Calculated properties

Zn2Ca2LiP3 (space group P63/mmc, hexagonal)
functional: HSE06
theoretical Eg (direct): 1.66 eV
theoretical E_gap with SO coupling: 1.58 eV

RuKRb2F6 (space group C2/m, monoclinic)
functional: HSE06
theoretical Eg (direct): 2.67 eV

Si2As2O7 (space group P-1, triclinic)
functional: HSE06
theoretical Eg (direct): 6.02 eV
theoretical E_gap with SO coupling: 6.02 eV

Zr3Sm2O9 (space group P-1, triclinic)
functional: HSE06
remark: 4f levels left out
theoretical Eg (direct): 5.36 eV
theoretical E_gap with SO coupling: 5.25 eV

Fr2K2OI2 (space group I4/mmm)
functional: HSE06
theoretical Eg (direct): 2.36 eV
theoretical E_gap with SO coupling: 2.34 eV
theoretical smallest direct gap including spin–orbit coupling (SOC): 2.34 eV

KTlS (space group P21/m)
functional: HSE06
theoretical Eg (direct): 2.42 eV
theoretical E_gap with SO coupling: 2.10 eV
theoretical smallest direct gap including spin–orbit coupling (SOC): 2.33 eV

InSbS3 (space group R3m)
functional: HSE06
theoretical Eg (direct): 1.38 eV
theoretical E_gap with SO coupling: 1.24 eV

SrMgCoF6 (space group P-31c)
functional: HSE06
theoretical Eg (direct): 5.24 eV

PuAg4F10 (space group I4/m, tetragonal)
functional: HSE06
theoretical Eg (direct): 0.43 eV

HfTi3O5 (space group P-1)
functional: r²SCAN+U
theoretical Eg (direct): 0.34 eV

perovskite MnRbF3 (space group Pm-3m, cubic)
functional: HSE06
theoretical Eg (direct): 5.57 eV

β-TiBa2O4
functional: HSE06
theoretical Eg (direct): 5.88 eV

MgNaF3 (space group Pnma, orthorhombic)
functional: r2SCAN
theoretical Eg (direct): 8.10 eV

TmDyK2Te4 (space group P2/m, monoclinic)
functional: HSE06
remark: 4f levels left out
theoretical Eg (direct): 1.92 eV
theoretical E_gap with SO coupling: 1.61 eV
theoretical smallest direct gap including spin–orbit coupling (SOC): 1.61 eV

alpha-MgH2 (space group P42/mnm), on the r2SCAN structure
functional: mTASK
theoretical Eg (direct): 9.33 eV

ZnAs (space group Pbca, orthorhombic)
functional: HSE06
theoretical Eg (direct): 1.37 eV

Cu2SrGeSe4 (space group Pmn21, orthorhombic)
functional: HSE06
theoretical Eg (direct): 1.73 eV
theoretical E_gap with SO coupling: 1.69 eV

RuSe2 (space group C2/m, monoclinic)
functional: HSE06
theoretical Eg (direct): 0.98 eV
theoretical E_gap with SO coupling: 0.67 eV
measured: RuSe2 (Pa-3): optical gap = 1.0 eV (300 K, direct)

V2CaO6 (space group C2/m, monoclinic)
functional: r²SCAN0
theoretical Eg (direct): 5.77 eV

Y5La3O12 (space group P1, triclinic)
functional: HSE06
theoretical Eg (direct): 5.15 eV
theoretical E_gap with SO coupling: 5.02 eV

AgSeCl4 (space group C2/c, monoclinic)
functional: HSE06
theoretical Eg (direct): 1.24 eV

TlPdGaF6 (space group P312)
functional: HSE06
theoretical Eg (direct): 3.80 eV

C6H6N2O4 (space group Pc, monoclinic)
functional: r²SCAN+rVV10
theoretical Eg (direct): 3.92 eV

MoAg2I4O14 (space group C2/c, monoclinic), single point on the r2SCAN geometry
functional: CAM-B3LYP
theoretical Eg (direct): 6.37 eV

Bi2LaLi3 (space group P-3m1, trigonal)
functional: HSE06
theoretical Eg (direct): 1.10 eV
theoretical E_gap with SO coupling: 0.00 eV

Lu4Ba3O9 (space group R3, rhombohedral)
functional: HSE06
theoretical Eg (direct): 5.00 eV
measured: band gap = 5.64 eV (powder, diffuse reflectance)

Li3O2F (space group R-3m, rhombohedral)
functional: HSE06
theoretical Eg (direct): 4.76 eV

PdAgNaSe2 (space group Cmc21, orthorhombic)
functional: r2SCAN
theoretical Eg (direct): 0.80 eV

ZnAl2SnP4 (space group I-4)
functional: HSE06
theoretical Eg (direct): 2.16 eV

Rb2Hg2TeO6 (space group C2/m)
functional: r2SCAN
theoretical Eg (direct): 1.00 eV
theoretical E_gap with SO coupling: 0.98 eV

CoCuTlCl4 (space group I-4, tetragonal)
functional: r²SCAN+U+rVV10
theoretical Eg (direct): 1.44 eV
theoretical E_gap with SO coupling: 1.37 eV

ScInF4 (space group C2/c)
functional: HSE06
theoretical Eg (direct): 3.78 eV
theoretical E_gap with SO coupling: 3.66 eV